Simulation summary

spinel MgSc$_{2}$S$_{4}$; r²SCAN; lattice thermal conductivity along a at 300 K by the Boltzmann equation in r2SCAN 10.37 W/(m K); lattice thermal conductivity along b at 300 K by the Boltzmann equation in r2SCAN 10.37 W/(m K); lattice thermal conductivity along c at 300 K by the Boltzmann equation in r2SCAN 10.37 W/(m K); free path beyond which half of the heat is carried at 300 K by the Boltzmann equation in r2SCAN 126.5 nm; mean lattice thermal conductivity with one isotope of each element at 300 K by the Boltzmann equation in r2SCAN 10.43 W/(m K); share of the heat-carrying phonons' scattering that is by four-phonon collisions at 300 K by the Boltzmann equation in r2SCAN 5.8 %
ordered AgInTe$_{1.5}$Se$_{0.5}$ (C2); r2SCAN+rVV10; lattice thermal conductivity along a at 300 K by the Boltzmann equation in r2SCAN 1.16 W/(m K); lattice thermal conductivity along b at 300 K by the Boltzmann equation in r2SCAN 1.07 W/(m K); lattice thermal conductivity along c at 300 K by the Boltzmann equation in r2SCAN 1.11 W/(m K); free path beyond which half of the heat is carried at 300 K by the Boltzmann equation in r2SCAN 51.2 nm; mean lattice thermal conductivity with one isotope of each element at 300 K by the Boltzmann equation in r2SCAN 1.11 W/(m K); share of the heat-carrying phonons' scattering that is by four-phonon collisions at 300 K by the Boltzmann equation in r2SCAN 29.2 %
Sr2LuRuO6 (P21/c); r²SCAN (remark: without scattering by spins); lattice thermal conductivity along a at 300 K by the Boltzmann equation in r2SCAN 3.32 W/(m K); lattice thermal conductivity along b at 300 K by the Boltzmann equation in r2SCAN 3.24 W/(m K); lattice thermal conductivity along c at 300 K by the Boltzmann equation in r2SCAN 3.43 W/(m K); mean lattice thermal conductivity with one isotope of each element at 300 K by the Boltzmann equation in r2SCAN 3.38 W/(m K); lattice thermal conductivity in its best direction at 300 K by the Boltzmann equation in r2SCAN 3.57 W/(m K)
ordered AuIn$_{0.5}$Ga$_{0.5}$O$_{2}$ (P$\bar{3}$m1); r²SCAN; lattice thermal conductivity along a at 300 K by the Boltzmann equation in r2SCAN 11.75 W/(m K); lattice thermal conductivity along b at 300 K by the Boltzmann equation in r2SCAN 11.75 W/(m K); lattice thermal conductivity along c at 300 K by the Boltzmann equation in r2SCAN 21.22 W/(m K); free path beyond which half of the heat is carried at 300 K by the Boltzmann equation in r2SCAN 56.8 nm; mean lattice thermal conductivity with one isotope of each element at 300 K by the Boltzmann equation in r2SCAN 14.95 W/(m K); share of the heat-carrying phonons' scattering that is by four-phonon collisions at 300 K by the Boltzmann equation in r2SCAN 12.7 %
Sr3Al2O6 (I4/mmm); r²SCAN; lattice thermal conductivity along a at 300 K by the Boltzmann equation in r2SCAN 10.23 W/(m K); lattice thermal conductivity along b at 300 K by the Boltzmann equation in r2SCAN 10.23 W/(m K); lattice thermal conductivity along c at 300 K by the Boltzmann equation in r2SCAN 6.32 W/(m K); free path beyond which half of the heat is carried at 300 K by the Boltzmann equation in r2SCAN 20.0 nm; mean lattice thermal conductivity with one isotope of each element at 300 K by the Boltzmann equation in r2SCAN 8.96 W/(m K); share of the heat-carrying phonons' scattering that is by four-phonon collisions at 300 K by the Boltzmann equation in r2SCAN 4.2 %
kesterite Ag$_{2}$ZnSnTe$_{4}$; r2SCAN+rVV10; lattice thermal conductivity along a at 300 K by the Boltzmann equation in r2SCAN 1.48 W/(m K); lattice thermal conductivity along b at 300 K by the Boltzmann equation in r2SCAN 1.48 W/(m K); lattice thermal conductivity along c at 300 K by the Boltzmann equation in r2SCAN 1.41 W/(m K); free path beyond which half of the heat is carried at 300 K by the Boltzmann equation in r2SCAN 63.4 nm; mean lattice thermal conductivity with one isotope of each element at 300 K by the Boltzmann equation in r2SCAN 1.46 W/(m K); share of the heat-carrying phonons' scattering that is by four-phonon collisions in r2SCAN with dispersion forces at 300 K 29.6 %
ordered Mg$_{0.8}$Zn$_{0.2}$Se (R3m); r2SCAN+rVV10; lattice thermal conductivity along a at 300 K by the Boltzmann equation in r2SCAN 15.03 W/(m K); lattice thermal conductivity along b at 300 K by the Boltzmann equation in r2SCAN 15.03 W/(m K); lattice thermal conductivity along c at 300 K by the Boltzmann equation in r2SCAN 10.80 W/(m K); free path beyond which half of the heat is carried at 300 K by the Boltzmann equation in r2SCAN 69.7 nm; mean lattice thermal conductivity with one isotope of each element at 300 K by the Boltzmann equation in r2SCAN 14.57 W/(m K); share of the heat-carrying phonons' scattering that is by four-phonon collisions at 300 K by the Boltzmann equation in r2SCAN 16.3 %
La$_{3}$Sc$_{5}$O$_{12}$ (Ia$\bar{3}$d); r²SCAN; lattice thermal conductivity along a at 300 K by the Boltzmann equation in r2SCAN 3.78 W/(m K); lattice thermal conductivity along b at 300 K by the Boltzmann equation in r2SCAN 3.78 W/(m K); lattice thermal conductivity along c at 300 K by the Boltzmann equation in r2SCAN 3.78 W/(m K); free path beyond which half of the heat is carried at 300 K by the Boltzmann equation in r2SCAN 79.7 nm; mean lattice thermal conductivity with one isotope of each element at 300 K by the Boltzmann equation in r2SCAN 3.80 W/(m K); share of the heat-carrying phonons' scattering that is by four-phonon collisions at 300 K by the Boltzmann equation in r2SCAN 4.0 %
TlTiSbO$_{6}$ (P312); r²SCAN; lattice thermal conductivity along a at 300 K by the Boltzmann equation in r2SCAN 6.66 W/(m K); lattice thermal conductivity along b at 300 K by the Boltzmann equation in r2SCAN 6.66 W/(m K); lattice thermal conductivity along c at 300 K by the Boltzmann equation in r2SCAN 6.04 W/(m K); free path beyond which half of the heat is carried at 300 K by the Boltzmann equation in r2SCAN 35.5 nm; mean lattice thermal conductivity with one isotope of each element at 300 K by the Boltzmann equation in r2SCAN 6.47 W/(m K); share of the heat-carrying phonons' scattering that is by four-phonon collisions at 300 K by the Boltzmann equation in r2SCAN 5.7 %
chalcopyrite BeSnAs$_{2}$ (I$\bar{4}$2d); r²SCAN; lattice thermal conductivity along a at 300 K by the Boltzmann equation in r2SCAN 26.61 W/(m K); lattice thermal conductivity along b at 300 K by the Boltzmann equation in r2SCAN 26.61 W/(m K); lattice thermal conductivity along c at 300 K by the Boltzmann equation in r2SCAN 23.97 W/(m K); free path beyond which half of the heat is carried at 300 K by the Boltzmann equation in r2SCAN 234.3 nm; mean lattice thermal conductivity with one isotope of each element at 300 K by the Boltzmann equation in r2SCAN 27.55 W/(m K); share of the heat-carrying phonons' scattering that is by four-phonon collisions at 300 K by the Boltzmann equation in r2SCAN 7.5 %
ZnAlSbTe (R3m); r²SCAN; lattice thermal conductivity along a at 300 K by the Boltzmann equation in r2SCAN 16.11 W/(m K); lattice thermal conductivity along b at 300 K by the Boltzmann equation in r2SCAN 16.11 W/(m K); lattice thermal conductivity along c at 300 K by the Boltzmann equation in r2SCAN 14.38 W/(m K); free path beyond which half of the heat is carried at 300 K by the Boltzmann equation in r2SCAN 90.8 nm; mean lattice thermal conductivity with one isotope of each element at 300 K by the Boltzmann equation in r2SCAN 16.15 W/(m K); share of the heat-carrying phonons' scattering that is by four-phonon collisions at 300 K by the Boltzmann equation in r2SCAN 15.1 %
Ca$_{4}$Sb$_{2}$O$_{9}$ (P$\bar{3}$c1); r²SCAN; lattice thermal conductivity along a at 300 K by the Boltzmann equation in r2SCAN 5.64 W/(m K); lattice thermal conductivity along b at 300 K by the Boltzmann equation in r2SCAN 5.64 W/(m K); lattice thermal conductivity along c at 300 K by the Boltzmann equation in r2SCAN 5.57 W/(m K); free path beyond which half of the heat is carried at 300 K by the Boltzmann equation in r2SCAN 43.2 nm; mean lattice thermal conductivity with one isotope of each element at 300 K by the Boltzmann equation in r2SCAN 5.65 W/(m K); share of the heat-carrying phonons' scattering that is by four-phonon collisions at 300 K by the Boltzmann equation in r2SCAN 3.5 %
YNiSb (F-43m); r2SCAN+rVV10; lattice thermal conductivity along a at 300 K by the Boltzmann equation in r2SCAN 9.77 W/(m K); lattice thermal conductivity along b at 300 K by the Boltzmann equation in r2SCAN 9.77 W/(m K); lattice thermal conductivity along c at 300 K by the Boltzmann equation in r2SCAN 9.77 W/(m K); free path beyond which half of the heat is carried at 300 K by the Boltzmann equation in r2SCAN 23.5 nm; mean lattice thermal conductivity with one isotope of each element at 300 K by the Boltzmann equation in r2SCAN 10.03 W/(m K); share of the heat-carrying phonons' scattering that is by four-phonon collisions at 300 K by the Boltzmann equation in r2SCAN 10.4 %; vs expt.: thermal conductivity 2.3 W/(m K) (300 K, lattice part)
MnSiN$_{2}$ (Pca2$_{1}$); r²SCAN (remark: without scattering by spins); lattice thermal conductivity along a at 300 K by the Boltzmann equation in r2SCAN 42.65 W/(m K); lattice thermal conductivity along b at 300 K by the Boltzmann equation in r2SCAN 38.01 W/(m K); lattice thermal conductivity along c at 300 K by the Boltzmann equation in r2SCAN 37.63 W/(m K); mean lattice thermal conductivity with one isotope of each element at 300 K by the Boltzmann equation in r2SCAN 39.58 W/(m K); lattice thermal conductivity in its best direction at 300 K by the Boltzmann equation in r2SCAN 42.65 W/(m K)
chalcopyrite ZnSiAs$_{2}$; r2SCAN+rVV10; lattice thermal conductivity along a at 300 K by the Boltzmann equation in r2SCAN 23.58 W/(m K); lattice thermal conductivity along b at 300 K by the Boltzmann equation in r2SCAN 23.58 W/(m K); lattice thermal conductivity along c at 300 K by the Boltzmann equation in r2SCAN 21.09 W/(m K); free path beyond which half of the heat is carried at 300 K by the Boltzmann equation in r2SCAN 275.0 nm; mean lattice thermal conductivity with one isotope of each element at 300 K by the Boltzmann equation in r2SCAN 23.67 W/(m K); share of the heat-carrying phonons' scattering that is by four-phonon collisions at 300 K by the Boltzmann equation in r2SCAN 10.2 %; vs expt.: thermal conductivity 14 W/(m K) (300 K)
CuAl$_{5}$Te$_{8}$ (P$\bar{4}$2m); r2SCAN+rVV10; lattice thermal conductivity along a at 300 K by the Boltzmann equation in r2SCAN 5.86 W/(m K); lattice thermal conductivity along b at 300 K by the Boltzmann equation in r2SCAN 5.86 W/(m K); lattice thermal conductivity along c at 300 K by the Boltzmann equation in r2SCAN 4.06 W/(m K); free path beyond which half of the heat is carried at 300 K by the Boltzmann equation in r2SCAN 78.4 nm; mean lattice thermal conductivity with one isotope of each element at 300 K by the Boltzmann equation in r2SCAN 5.41 W/(m K); share of the heat-carrying phonons' scattering that is by four-phonon collisions at 300 K by the Boltzmann equation in r2SCAN 10.4 %